Computed values

| Crystal | Space group | Case | measured | Theory | Result |
|---|---|---|---|---|---|
| trigonal CaMg₂Sb₂ | P3̄m1 | (0001) in-plane biaxial strain of -1% | unstrained CaMg2Sb2 (P-3m1): thermal conductivity 4.55 W/(m K) (polycrystal, 295 K, laser flash) | DFT (PBEsol) | lowest optical phonon frequency at Γ (imaginary shown as negative) 78.73 cm⁻¹; mean phonon thermal conductivity κph at a temperature of 300 K 5.300 W/(m·K); 300 K lattice thermal conductivity (LTC) transverse to the c axis 5.224 W/(m·K); c-axis lattice thermal conductivity at 300 K 5.450 W/(m·K); mean κ_lat of the monoisotopic crystal at T = 300 K 5.358 W/(m·K) |
| rhombohedral Al₆InN₈Sc | R3̄m | - | - | SevenNet-0+D3(BJ) (machine-learned potential) | lowest optical phonon frequency at Γ (imaginary shown as negative) 78.80 cm⁻¹ |
| orthorhombic BrHgPSr | Pmm2 | uniaxially strained by +1% along [010] | - | PBE+D3(BJ) | lowest optical phonon frequency at Γ (imaginary shown as negative) 39.77 cm⁻¹ |
| rock-salt BaS | Fm-3m | +1% uniaxial strain along [001] | unstrained BaS (rock-salt, Fm-3m): electronic permittivity 4.64 | DFT (PBEsol) | lowest optical phonon frequency at Γ (imaginary shown as negative) 132.5 cm⁻¹; average electronic part of the relative permittivity 4.983 |
| rock-salt ClLi | Fm3̄m | (001) in-plane biaxial strain of +2.4% | - | DFT (PBEsol) | lowest optical phonon frequency at Γ (imaginary shown as negative) 152.9 cm⁻¹ |
| rhombohedral AlInN₂ | R3m | - | - | DFT (PBEsol) | lowest optical phonon frequency at Γ (imaginary shown as negative) 139.3 cm⁻¹; mean phonon thermal conductivity κph at a temperature of 300 K 79.82 W/(m·K); 300 K lattice thermal conductivity (LTC) transverse to the c axis 88.23 W/(m·K); c-axis lattice thermal conductivity at 300 K 63.00 W/(m·K); mean κ_lat of the monoisotopic crystal at T = 300 K 80.66 W/(m·K) |
| NaNbS2 | P63/mmc | - | - | DFT (PBEsol) | lowest optical phonon frequency at Γ (imaginary shown as negative) 52.84 cm⁻¹; mean phonon thermal conductivity κph at a temperature of 300 K 13.90 W/(m·K); 300 K lattice thermal conductivity (LTC) transverse to the c axis 18.66 W/(m·K); c-axis lattice thermal conductivity at 300 K 4.386 W/(m·K); mean κ_lat of the monoisotopic crystal at T = 300 K 13.97 W/(m·K) |
| half-Heusler TiNiGe | F-43m | at 3 GPa | - | DFT (PBEsol) | lowest optical phonon frequency at Γ (imaginary shown as negative) 253.8 cm⁻¹; mean phonon thermal conductivity κph at a temperature of 300 K 26.59 W/(m·K); mean κ_lat of the monoisotopic crystal at T = 300 K 29.72 W/(m·K) |
| cubic Al₂RhRu | Fm3̄m | - | - | MACE-MPA-0 (machine-learned potential) | lowest optical phonon frequency at Γ (imaginary shown as negative) 206.4 cm⁻¹ |
| WSiC2 | P63mc | - | - | PET-OMAD-S (machine-learned potential) | lowest optical phonon frequency at Γ (imaginary shown as negative) 47.27 cm⁻¹ |
| orthorhombic Mo₂NbTa | Cmmm | - | - | r2SCAN meta-GGA | lowest optical phonon frequency at Γ (imaginary shown as negative) 91.28 cm⁻¹ |
| monoclinic GeSe₂Sn | Cm | - | - | revPBE | lowest optical phonon frequency at Γ (imaginary shown as negative) 70.03 cm⁻¹ |
| AsB3N4 | P-43m | - | - | PET-OMat-S (machine-learned potential) | lowest optical phonon frequency at Γ (imaginary shown as negative) 159.7 cm⁻¹ |
| SiGe | Ama2 | -2% uniaxial strain along [010] | - | MACE-MPA-0 (machine-learned potential) | lowest optical phonon frequency at Γ (imaginary shown as negative) 84.39 cm⁻¹ |
| hexagonal MoSSe | P6̄m2 | (0001) in-plane biaxial strain of +0.8% | - | PBE+D3(BJ) | lowest optical phonon frequency at Γ (imaginary shown as negative) 31.88 cm⁻¹ |
| tetragonal HgNa₂S₂ | I4/mmm | - | - | DFT (PBEsol) | lowest optical phonon frequency at Γ (imaginary shown as negative) 14.19 cm⁻¹; average electronic part of the relative permittivity 4.072; mean long-wavelength refractive index 2.018 |
| wurtzite AlN | P63mc | on the lattice of WN | - | r2SCAN meta-GGA | lowest optical phonon frequency at Γ (imaginary shown as negative) 106.8 cm⁻¹ |
| zinc-blende AlAs | - | uniaxially strained by +0.8% along [001] | unstrained AlAs (F-43m): thermal conductivity 0.8 W/(cm K) (300 K), thermal conductivity 0.91 W/(cm K); unstrained AlAs (zincblende, F-43m): thermal conductivity 91 W/(m K) (300 K) | DFT (PBEsol) | lowest optical phonon frequency at Γ (imaginary shown as negative) 351.9 cm⁻¹; mean phonon thermal conductivity κph at a temperature of 300 K 73.58 W/(m·K); 300 K lattice thermal conductivity (LTC) transverse to the c axis 73.06 W/(m·K); c-axis lattice thermal conductivity at 300 K 74.62 W/(m·K); mean κ_lat of the monoisotopic crystal at T = 300 K 73.58 W/(m·K) |
| MoPt2-type Pt₂W | - | - | - | MACE-MPA-0 (machine-learned potential) | lowest optical phonon frequency at Γ (imaginary shown as negative) 86.82 cm⁻¹ |
| AgCuSn | R3m | - | - | PET-MAD-S 1.6 (machine-learned potential) | lowest optical phonon frequency at Γ (imaginary shown as negative) 65.98 cm⁻¹ |
| trigonal CHfNTi | P3m1 | - | - | DFT (PBEsol) | lowest optical phonon frequency at Γ (imaginary shown as negative) 197.1 cm⁻¹; phonon resistivity ρph perpendicular to c at T = 300 K 43.85 μΩ cm; ρc (phonon-limited, 300 K) 22.38 μΩ cm; dimensionless electron–phonon coupling λel-ph 0.655; electron mean free path at 300 K 4.412 nm |
| trigonal AlN₃ScY | P3m1 | - | - | DFT (PBEsol) | lowest optical phonon frequency at Γ (imaginary shown as negative) 146.5 cm⁻¹; mean phonon thermal conductivity κph at a temperature of 300 K 8.124 W/(m·K); 300 K lattice thermal conductivity (LTC) transverse to the c axis 8.315 W/(m·K); c-axis lattice thermal conductivity at 300 K 7.743 W/(m·K); mean κ_lat of the monoisotopic crystal at T = 300 K 8.125 W/(m·K) |
| hexagonal C₂Ti | P6/mmm | - | - | DFT (PBEsol) | lowest optical phonon frequency at Γ (imaginary shown as negative) -440.9 cm⁻¹ |
| MgZnO2 | P-6m2 | - | - | rigid-ion Morse (force field) | lowest optical phonon frequency at Γ (imaginary shown as negative) 221.3 cm⁻¹ |